DFT results

Formula & Symmetry & Case & Method & Remark & Result \\
\hline
Ge$_2$NbTiZr & Cmmm, No. 65 & - & r2SCAN & - & average distance from Nb to its 6 nearest neighbors 2.714 Å \\
C$_2$Hf$_4$O & C2/m, No. 12 & - & r2SCAN & - & incompressibility 193 GPa \\
BaRh$_4$S$_8$ & C2/m, No. 12 & - & r2SCAN & - & stiffness coefficient c$_{11}$ 159 GPa; stiffness coefficient c$_{12}$ 78.4 GPa; stiffness coefficient c$_{13}$ 74.8 GPa; stiffness coefficient c$_{22}$ 206 GPa; stiffness coefficient c$_{23}$ 60.2 GPa; stiffness coefficient c$_{33}$ 178 GPa \\
BaP$_4$Pt$_2$ & Immm, No. 71 & - & PBEsol & without LO-TO splitting & ω$_{max}$(Γ) 492 cm^-1 \\
Al$_2$Co & P4/mmm, No. 123 & - & r2SCAN & - & principal EFG component V$_{zz}$ at the Co site -2.74 ×10²¹ V/m²; Co-site field-gradient asymmetry parameter 0.00; magnitude of C$_Q$(Co) 27.8 MHz; highest-frequency Co NQR line 5.97 MHz; principal EFG component V$_{zz}$ at the Al site 5.84 ×10²¹ V/m²; Al-site field-gradient asymmetry parameter 0.47 \\
K3TeCl & P21/m & - & r²SCAN+rVV10 & - & energy above the convex hull 56 meV atom⁻¹; cohesive energy 2.90 eV atom⁻¹; volumetric mass density 2.40 g/cc; formation energy E$_f$ calculated with spin–orbit coupling (SOC) -1.579 eV atom⁻¹ \\
BaF$_8$FeSn$_2$ & P$\bar{1}$, No. 2 & - & r²SCAN+U shifted to the HSE06 gap & - & refractive index for 589 nm light polarised at an angle of 35° to the a-axis 1.74; refractive index n at 29° from [010] (λ = 589 nm) 1.77; principal refractive index at 589 nm (axis inclined 34° to c) 1.81 \\
KRhS$_2$ & P$\bar{3}$m1, No. 164 & - & AM05 & - & lowest optical phonon frequency at Γ (imaginary shown as negative) 99.63 cm^-1 \\
W8NbMo & P-1 & -3% biaxial strain in the (001) plane & PET-OMAD-S (machine-learned potential) & - & cell volume per atom 15 Å^3/atom \\
Ag4PdF7 & P1 & - & HSE06 & - & calculated E$_{gap}$ 1.4 eV \\
AgS$_2$Sc & P$\bar{3}$m1, No. 164 & - & r²SCAN + spin-orbit coupling & The undoped crystal's own electrons and holes change the coefficient by 10 μV/K or more up to 10¹⁸ per cm³ at 900 K, and the second set's often at heavier doping and lower temperature too. Those values hang on the gap, and on giving electrons and holes the same relaxation time. r2SCAN usually makes a gap too narrow. HSE06 gives these bands a gap of 1.91 eV & n$_i$ at 600 K 5.8e+14 cm⁻³; n$_i$ at 900 K 8.4e+16 cm⁻³ \\
FeMgY$_3$ & C2/m, No. 12 & - & r2SCAN & - & stiffness coefficient c$_{11}$ 85.2 GPa; stiffness coefficient c$_{12}$ 23.1 GPa; stiffness coefficient c$_{13}$ 26.9 GPa; stiffness coefficient c$_{22}$ 57.8 GPa; stiffness coefficient c$_{23}$ 29.8 GPa; stiffness coefficient c$_{33}$ 78.2 GPa \\
InS$_2$Y & R3m, No. 160 & - & r²SCAN+rVV10 & - & P$_s$ 9.5 μC/cm2; upper bound on the polarization switching barrier 29.7 meV atom⁻¹; potential-well depth of the polar phase (upper limit) -18.4 meV atom⁻¹; upper bound on the theoretical polarization switching field 74.4 MV/cm; energy of the nonpolar reference structure relative to the polar phase -18.4 meV atom⁻¹ \\
sodium tetraiodoaluminate & Pnma, No. 62 & - & r²SCAN+rVV10 & - & energy above the convex hull 0.0 meV atom⁻¹; cohesive energy 2.79 eV atom⁻¹; volumetric mass density 3.90 g/cc; formation energy E$_f$ calculated with spin–orbit coupling (SOC) -0.993 eV atom⁻¹ \\
AsCaIMg & R$\bar{3}$m, No. 166 & same cell size and shape as CaMgSbI & HSE06+D3 & without LO-TO splitting & ω$_{max}$(Γ) 293 cm^-1 \\
trigonal ReWZr$_2$S$_8$ & P3m1 & - & rVV10 & - & DOS near E$_F$ (about ±0.4 eV) 0.388 states/eV per atom \\
S$_6$Sr$_2$UV & P$\bar{1}$, No. 2 & - & r²SCAN shifted to the HSE06 gap & - & refractive index in the long-wavelength limit 2.70; optical permittivity ε$_{opt}$ 7.30; RI at 589 nm 3.38; birefringence in the long-wavelength limit 0.111; birefringence at a wavelength of 589 nm 0.564; E$_{onset}$ (direct absorption, α = 1/μm) 1.85 eV \\
Y2SnGe & Amm2 & 1 + 1 superlattice & r2SCAN & - & average distance from Sn to its 9 nearest neighbors 3.079 Å \\
Sr4Ti3O10 & I4/mmm & - & r2SCAN & - & mean LO phonon frequency ω$_{LO}$ 79 meV \\
Nb6Mo5Ir & Immm & - & r2SCAN & - & shear elastic modulus 98.7 GPa; E 259 GPa; Poisson's ratio 0.31; volumetric mass density 10.3 g/cc; K 234 GPa; universal anisotropic index 0.40 \\
B$_6$Hf$_2$Ta & P6/mmm, No. 191 & - & r2SCAN & - & 5d orbital population per Hf atom (occupied states) 3.1; occupied Hf 5d band center relative to the Fermi level -4.86 eV; 5d orbital population per Ta atom (occupied states) 3.8; occupied Ta 5d band center relative to the Fermi level -4.66 eV; 2p orbital population per B atom (occupied states) 2.5; occupied B 2p band center relative to the Fermi level -6.06 eV \\
AlCo$_3$Mo$_2$ & Cmmm, No. 65 & under 4 GPa pressure & vdW-DF2 & - & cell volume per atom 13 Å^3/atom \\
In$_3$RuSc & Pm$\bar{3}$m, No. 221 & - & r2SCAN & - & wavelength at the reflectance minimum 450 nm; dip reflectivity R$_{dip}$ 46 % \\
Ag$_2$Ca$_2$In$_7$La & R$\bar{3}$m, No. 166 & - & SevenNet-0 (machine-learned potential) & - & cell volume per atom 26 Å^3/atom \\
double perovskite O$_6$OsSr$_2$Y & - & 300 K & r2SCAN & - & frequency at 50% cumulative lattice thermal conductivity 60 cm^-1; frequency at 90% cumulative lattice thermal conductivity 149 cm^-1 \\
GaLi$_5$S$_4$ & P2$_1$/m, No. 11 & - & r2SCAN & - & heat capacity per unit mass at constant volume and 298 K 0.932 J g⁻¹ K⁻¹ \\
Ca$_3$Lu$_8$O$_{16}$Sr & P$\bar{4}$m2, No. 115 & - & an estimate of Ce³⁺'s light (r²SCAN+U ΔSCF and a learned potential's force constants) & - & estimated Stokes shift for trivalent cerium 0.46 eV; estimated FWHM of each of the two Ce³⁺ emission bands at 300 K 278 meV \\
GaNi & P6/mmm, No. 191 & - & r2SCAN & - & R(450 nm) 52 %; R(550 nm) 60 %; R(633 nm) 65 %; R(650 nm) 65 % \\
SrMgGe & Pnma & Li on Sr's site, in the growth that favours it most & r²SCAN with HSE06 band edges & - & defect formation energy at mid-gap 0.34 eV \\
BaMgAg2V2O8 & P-3 & +2.25% uniaxial strain along [1-100], other dimensions held & PBEsol & - & strain energy E$_s$ 3.186 meV atom⁻¹; uniaxial stress (+ tensile, − compressive) 3.329 GPa \\
NiSb(0001) (P6$_3$/mmc)/BaTiSi$_3$O$_9$(0001) (P$\bar{6}$c2) contact & - & - & r²SCAN+rVV10 with HSE06 band edges & this method failed a lab check: a barrier's change between two metals on one substrate & barrier height Φ$_{Bn}$ 1.63 eV; barrier height Φ$_{Bp}$ 3.44 eV \\
As$_2$La$_6$PTe$_3$ & C2/m, No. 12 & - & r²SCAN+rVV10 & - & absorptive part of the interband relative permittivity at 0.5 eV 12; absorptive part of the interband relative permittivity at 0.75 eV 11; absorptive part of the interband relative permittivity at 1 eV 5.5; absorptive part of the interband relative permittivity at 1.25 eV 2.3; absorptive part of the interband relative permittivity at 1.5 eV 1.3; absorptive part of the interband relative permittivity at 2 eV 1.6 \\